DFT results

crystal, symmetry, functional, vibrational entropy (50 K) [J/(mol K)], vibrational entropy (100 K) [J/(mol K)], vibrational entropy (200 K) [J/(mol K)], vibrational entropy (298 K) [J/(mol K)], vibrational entropy (600 K) [J/(mol K)], vibrational entropy (1000 K) [J/(mol K)], experiment
triclinic CsOsH2Br8, #2, r2SCAN+rVV10, 115, 236, 396, 498, 689, 835, -
Sr4CaF10, I4/m, DFT-r2SCAN, 22, 99, 267, 396, 642, 830, -
monoclinic Ba6SeS5, #12, r2SCAN+rVV10, 68, 191, 368, 481, 686, 839, -
monoclinic Fe3(O2)4(PO4)2, #12, r2SCAN+U, 32, 111, 281, 418, 714, 960, -
triclinic MgTaV2O6, #1, r2SCAN+U, 7, 32, 102, 169, 317, 439, -
trigonal BaCaAg2P2, #164, DFT-r2SCAN, 32.4, 90.0, 174.6, 229.8, 331.8, 407.4, -
monoclinic Mn2Pd3O8, #12, r2SCAN+U, 13, 52, 146, 231, 425, 582, -
β-nickel(II) oxalate (NiC2O4), -, r2SCAN+U, 4.2, 21.0, 61.6, 98.0, 182.7, 259.0, -
monoclinic TbCOB (Ca4TbO(BO3)3), #8, DFT-r2SCAN, 23, 83, 214, 326, 572, 783, -
orthorhombic Zr3WN6, #36, DFT-r2SCAN, 10, 42, 116, 181, 326, 446, -
ferruccite (sodium fluoborate) (NaBF4), #63, DFT-r2SCAN, 16.2, 48.0, 99.6, 138.6, 223.2, 293.4, "standard entropy = 145.3 J/(mol K) (298.15 K, evaluated compilation)"
orthorhombic AACH (NH4Al(CO3)(OH)2), #62, r2SCAN+rVV10, 7, 29, 85, 139, 276, 406, -
monoclinic LaBiIn2Te4, #10, r2SCAN+rVV10, 104.0, 216.0, 346.4, 424.8, 563.2, 664.8, -
orthorhombic Zn2SiO5, #44, DFT-r2SCAN, 12.0, 42.4, 102.4, 152.8, 265.6, 360.0, -
tetragonal Na2Ti2As2O, #139, DFT-r2SCAN, 14.0, 60.2, 144.9, 205.1, 320.6, 408.1, -
monoclinic niobium diantimonide (NbSb2), #12, DFT-r2SCAN, 9.0, 34.2, 75.6, 103.5, 154.2, 192.3, -